1. TiBeC (space group P-6m2): r²SCAN D_calc 4.42 g/cc, decomposition energy (negative if stable) 6 meV atom⁻¹, atomisation energy per atom 6.04 eV per atom, density of states at the Fermi level 0.07 per eV per atom
2. CsCl-type CsI (space group Pm-3m): HSE calculated Eg^dir 4.81 eV, calculated Eg (with SOC) 4.46 eV, D_calc 4.30 g/cc, decomposition energy (negative if stable) 27 meV atom⁻¹ [observed: band gap 6.2 eV, band gap 6.1 eV (CsCl type, mostly low-temperature values), density 4.51 g/cm³ (298 K, unactivated)]
3. GaCuSr2O3S (space group P4/nmm): r²SCAN D_calc 5.51 g/cc, decomposition energy (negative if stable) 15 meV atom⁻¹, atomisation energy per atom 4.94 eV per atom
4. ReTaRbO6 (space group Cm): r2SCAN+rVV10 D_calc 6.66 g/cc, decomposition energy (negative if stable) 57 meV atom⁻¹, atomisation energy per atom 6.21 eV per atom
5. Al2InNAs2 (space group I-4m2): PET-OMAD-S (machine-learned potential) bulk modulus K 87 GPa
6. AlRe3Th2 (space group P6_3/mmc): r²SCAN D_calc 14.68 g/cc, decomposition energy (negative if stable) -35 meV atom⁻¹, atomisation energy per atom 6.58 eV per atom, density of states at the Fermi level 0.73 per eV per atom
7. InGaSeTe, Ge substituting for Ga in a sheet, 1 in 9: GGA-PBEsol cell parameter a 4.033 Å, thickness between the outermost atoms 5.204 Å, average distance from the impurity site to the 4 nearest atoms 2.622 Å, per-atom area change ΔA/A0 0.970 %
8. Cr3La2O12 (space group C222): r²SCAN formation energy -2.45 eV per atom